Calculations on the N_O defect in CsAgO (space group I4/mmm) with r2SCAN+rVV10 with HSE06 band edges yield a zero-phonon transition energy for hole capture by the q = -1 defect of 2.30 eV, a Franck–Condon shift for hole capture at charge -1 of 0.34 eV, an average phonon energy ⟨ħω⟩ for hole trapping at a defect of charge -1 of 42 meV, a Huang–Rhys factor (lower bound) for hole capture in the -1 charge state of 8.1, a classical barrier for nonradiative hole capture in charge state -1 of 2.84 eV and an emission maximum assuming radiative hole capture by a center of charge -1 of 1.96 eV.

With r²SCAN, we obtain for RuW2O6 (space group P42/mnm) a ρ_calc of 9.56 g/cm^3, a ΔE vs. competing phases of 195 meV atom⁻¹ and an energy of cohesion of 6.22 eV/atom.

Calculations on a vanadium-for-Zn substitution in CdZnGe2P4 (space group I-4) with r2SCAN with HSE06 band edges (remark: further charges may be stable) yield a (+/0) CTL above the VBM of 0.89 eV, a (+/0) CTL below the CBM of 0.96 eV, a (0/-) CTL above the VBM of 1.74 eV and a (0/-) CTL below the CBM of 0.11 eV.

Calculations on Ni3InP5 (space group P2/m) with r2SCAN+rVV10 yield a V/N of 15 Å³ per atom.

Calculations on BaYCuSe3 (space group Cmcm) with r2SCAN+rVV10 shifted to the HSE06 gap yield a calculated optical absorption onset relative to E_g of 0.72 eV, a threshold energy for direct absorption of 10 per micrometer of 3.56 eV, an absorption coefficient at 589 nm from direct transitions of 0.00 per μm and a η_max of an ideal 0.5 μm thick solar cell (direct transitions only) of 9.1 %.

Calculations on the Mg_i defect in Mg2Pt3O8 (space group C2/m) (in equilibrium with the phases into which the crystal would decompose) with r2SCAN with HSE06 band edges (remark: further charges may be stable) yield a midgap formation energy of 3.82 eV.

Calculations on NiRh6Ir2 (space group P-1) with r²SCAN yield a μ_0M of 0.23 T and an electron spin polarisation at ε_F of 1 %.

Calculations on CaAgGa2Al (space group I-4m2) with r²SCAN yield a ⟨q_Bader⟩(Ca) of 1.40 e, a ⟨q_Bader⟩(Ag) of -0.66 e, a ⟨q_Bader⟩(Ga) of -0.93 e and a ⟨q_Bader⟩(Al) of 1.12 e.

Calculations on K2AuSb (space group Cmcm) with r2SCAN+rVV10 yield a calculated band gap of 1.2 eV.

Calculations on Ba2AgIn3Ga4 (space group P-4m2) with r²SCAN yield an ε_2^inter(3 eV) of 16 and an ε_2^inter(5 eV) of 5.1.

With r²SCAN, we obtain for the Al_Hf–Sr_Hf complex in ferroelectric orthorhombic hafnium oxide a metastable (2-/3-) CTL above the VBM of 0.93 eV.

Calculations on GaAs1−xPx (x = 0.8125)/AlAs, coherently strained to (001)-oriented GaAs with HSE06+SOC yield a conduction band lineup (AlAs measured from GaAs0.1875P0.8125) of -0.0187 eV, a valence band lineup (GaAs0.1875P0.8125 measured from AlAs) of 0.357 eV, a calculated bandgap of GaAs0.1875P0.8125 of 1.63 eV and a calculated bandgap of AlAs of 1.97 eV.

Calculations on Cs2PtPa3O12 (space group R-3m) with HSE06 yield a maximum absolute site-projected moment within Pt spheres of 0.89 Bohr magnetons and a maximum absolute site-projected moment within O spheres of 0.24 Bohr magnetons.

With r²SCAN, we obtain for magnesium sulfide (space group R3m) a formation energy per atom of -1.6 eV/atom. In the lab, MgS (Fm-3m) shows a formation enthalpy of -345 kJ/mol (298 K, thermochemical tables).

Calculations on hole carriers in ordered Mg0.5Zn0.5Se (space group Pmn21) with r2SCAN+SOC yield a (S²σ/τ)_max at T = 300 K of 6.8 ×10¹⁰ W/(m K² s), a (S²σ/τ)_max at T = 600 K of 19 ×10¹⁰ W/(m K² s) and a (S²σ/τ)_max at T = 900 K of 35 ×10¹⁰ W/(m K² s).

Calculations on the Br_Cl defect in Tl2ReCl6 (space group Fm-3m) (1 in 24) with HSE06 (remark: not the ground state) yield a calculated widest gap in the density of states around E_F of 2.654 eV, a calculated E_LUMO − E_HOMO of 2.654 eV, a net spin magnetisation per cell of 12 Bohr magnetons and a maximum spin magnetic moment on a single atom of 2.101 Bohr magnetons.